Calculated properties

Calculations on CsFeF4 (space group P4/mmm) (element: Fe) with r²SCAN+U+V (U and V by linear response) yield a band gap by r2SCAN+U+V of 4.82 eV.
Calculations on cubic boron monoarsenide (space group No. 216) with revPBE yield a hole mass (harmonic mean over directions) of 0.233 m_e.
Measurements on CaV2O6 (C2/m) find a highest zone-centre phonon of 958 cm⁻¹ (powder, Raman spectroscopy). With DFT (r2SCAN), we obtain for calcium metavanadate (space group No. 12) (remark: without LO-TO splitting) a highest zone-center phonon frequency of 1001 cm⁻¹.
With DFT-PBEsol, we obtain for NiAsSe (space group No. 198) (remark: without LO-TO splitting) a highest zone-center phonon frequency of 253 cm⁻¹.
With DFT (r2SCAN), we obtain for MgZr3Fe8 (space group P-4m2) a spin polarisation of the current of 54 %, a lowest plasma frequency of any direction of 2.73 eV, a highest plasma frequency of any direction of 2.79 eV, a resistivity times mean free path of 24.7 10⁻¹⁶ Ω m², a resistivity times mean free path, along the best axis of 24.1 10⁻¹⁶ Ω m² and a resistivity times mean free path, along the worst axis of 24.9 10⁻¹⁶ Ω m².
Calculations on MgZnO2 (space group No. 8) with DFT-PBE yield a volume of 12.3 Å³ per atom.
With r²SCAN+U, we obtain for CuVF6 (space group No. 2) a largest atomic moment of 0.77 μB, a magnetisation of 0.00 T and a lead of parallel spins over the best other order of -28 meV per magnetic atom.
Calculations on dipotassium hexachloropalladate (space group No. 14) with DFT-PBE yield a calculated least direct gap of 1.35 eV.
With DFT (r2SCAN), we obtain for KBa2Mn2Bi5 (space group Cmcm) a density of 7.13 g/cm³, an energy above competing phases of 18 meV/atom, a cohesive energy of 2.89 eV/atom and a states at Fermi level of 0.15 per eV per atom.
With phonons alone in PBEsol, at 300 K, we obtain for BaCaAs (space group No. 139) a mean free path of electrons at 300 K of 15.6 nm.
Calculations on phenakite-type Be2GeO4 with DFT (r2SCAN) yield a calculated band gap of 4.96 eV.
Calculations on Ca4FeO5 (space group No. 8) with r²SCAN+U yield a density of 3.79 g/cm³ and an energy above competing phases of 32 meV/atom.